Simulation summary

Calculations on orthorhombic Cu2ZrSi [Cmcm, no. 63] with r²SCAN yield a plasma frequency of 3.37 eV, a rms Fermi velocity of 4.32 ×10⁵ m/s, a resistivity times mean free path of 20.4 ×10⁻¹⁶ Ω m², a lowest plasma frequency of 2.92 eV, a highest plasma frequency of 3.86 eV and a resistivity times mean free path along best axis of 16.2 ×10⁻¹⁶ Ω m².
With r²SCAN, we obtain for hexagonal Sc10Sn3Te3 [P-62m, no. 189] a magnetisation of 0.11 T and a spin polarisation at Fermi level of 27 %.
Calculations on an In0.4375Ga0.5625P/GaAs0.9375P0.0625 heterostructure on a (001) GaAs0.9375P0.0625 substrate with HSE06 with spin–orbit coupling yield an electron barrier from the first layer into the second of -0.155 eV, a hole barrier from the first layer into the second of -0.444 eV, a theoretical first layer's gap of 1.98 eV and a theoretical second layer's gap of 1.38 eV.
With PET-OMAD-S (machine-learned potential), we obtain for trigonal MgBePH [P3m1, no. 156] a volume of 11.8 Å³ per atom.
Calculations on tetragonal PaPuN2Se [I4mm, no. 107] with r²SCAN yield an electron density of states mass of 1.3 m_e, an effective density of conduction states at 300 K of 3.6e+19 per cm³, a distance to the next conduction band of its spin of 0.18 eV, a distance to the conduction bottom of the other spin of 0.26 eV, a hole mass of 20 m_e and a hole density of states mass of 21 m_e.
With r²SCAN, we obtain for tetragonal TiNb2B2 [P4/mbm, no. 127] a volume of 12.3 Å³ per atom.
Calculations on monoclinic NdCrOSe2 [C2/m, no. 12] with r²SCAN yield a mean Bader basin volume (Nd) of 17.5 Å³, a mean Bader basin volume (Cr) of 10.2 Å³, a mean Bader basin volume (O) of 12.5 Å³ and a mean Bader basin volume (Se) of 26.3 Å³.
With GGA-PBEsol, we obtain for ErFe2Si2 [I4/mmm] a lattice constant a of 3.888 Å, a lattice constant c of 9.488 Å, a density of 7.758 g/cm³, a mean distance to the nearest neighbour of 2.400 Å and a shortest distance between two atoms of 2.245 Å. In the lab, it shows a = 3.882, c = 9.876 Å (293 K, powder diffraction).
Calculations on monoclinic SrHfV2O8 [C2/c, no. 15] with r2SCAN+U yield a magnetic moment of 0.00 μB per atom.
Calculations on tetragonal Zr3Ni4Bi2Sb2 [I-42m, no. 121] with r²SCAN yield a bulk modulus of 110 GPa.
With r²SCAN, we obtain for neutral antisite Sb on the In sublattice (Sb_In) (next to 4 Sb) in monoclinic ordered In0.6Ga0.4P0.4Sb0.6 [Cm, no. 8] (30-atom host supercell) a mean outward shift of the defect site's first shell of neighbours of 0.108 Å and a largest shift of a host atom of 0.218 Å.
Calculations on K6O(AsO4)Cl [F-43m] with HSE yield a theoretical least direct gap of 3.07 eV and a theoretical band gap with spin-orbit coupling of 3.03 eV.
Calculations on YbRu2Ge2 [I4/mmm] with r²SCAN yield a volume of 17.7 Å³ per atom.
With r²SCAN, we obtain for tetragonal Am4S7 [P-42m, no. 111] a volume of 22.1 Å³ per atom.
Calculations on LiBaScBr6 [P-31c] with r2SCAN+rVV10 yield a mean Bader basin volume (Li) of 3.8 Å³, a mean Bader basin volume (Ba) of 28.7 Å³, a mean Bader basin volume (Sc) of 10.4 Å³ and a mean Bader basin volume (Br) of 40.2 Å³.
With r²SCAN, we obtain for trigonal Hf3Mn8Ga [P3m1, no. 156] a field gradient Vzz (Ga) of -3.04 ×10²¹ V/m², a field gradient's asymmetry (Ga) of 0.94, a quadrupole coupling size (Ga) of 12.6 MHz and a highest NQR line (Ga) of 7.16 MHz.
Calculations on NaLaTi2O6 [R3] with r²SCAN yield a hole mass (in the ab plane) of 2.4 m_e and a hole mass (along c) of 3.2 m_e.
Calculations on orthorhombic ThOs2B2 [Fddd, no. 70] with r²SCAN yield a highest NQR line (Th) of 294 MHz, a field gradient Vzz (B) of -1.19 ×10²¹ V/m² and a field gradient's asymmetry (B) of 0.86.
With r2SCAN+rVV10, we obtain for amorphous Si oxynitride with 26% N (remark: a learned potential made the glass; the cells have voids; this method failed its lab check; its conductivities tend to be low) a Allen-Feldman thermal conductivity (100 K) of 0.412 W/(m K), a Allen-Feldman thermal conductivity (150 K) of 0.611 W/(m K), a Allen-Feldman thermal conductivity (200 K) of 0.757 W/(m K), a Allen-Feldman thermal conductivity (250 K) of 0.865 W/(m K), a Allen-Feldman thermal conductivity (400 K) of 1.06 W/(m K) and a Allen-Feldman thermal conductivity (500 K) of 1.13 W/(m K).
With r²SCAN, we obtain for monoclinic AgVF6 [C2/m, no. 12] a hole mass (along b) of 1.4 m_e and a hole mass (along c) of 1.6 m_e.
With a hydrogen-like model (on r2SCAN's band mass), we obtain for Al at an interstitial site (Al_i) in bixbyite indium(III) oxide (remark: a hydrogen-like estimate) a defect's donor level, below the conduction-band bottom of 0.03 eV and a defect's deepest level, from the nearer band edge of 0.23 eV.
With r²SCAN, we obtain for triclinic ordered AuBTe0.25S0.25Se1.5 [P1, no. 1] a hole mass (harmonic mean over directions) of 0.343 m_e.
Calculations on orthorhombic CoSnS [Pmn21, no. 31] with HSE yield a theoretical band gap of 0.00 eV.
Calculations on Mg incorporated on the Cu sublattice (Mg_Cu) in monoclinic Cu2CdSiSeS3 [Cm, no. 8] with r2SCAN with HSE06 band edges yield a transition level above valence band (+1/0) of 2.06 eV and a transition level below conduction band (+1/0) of 0.03 eV.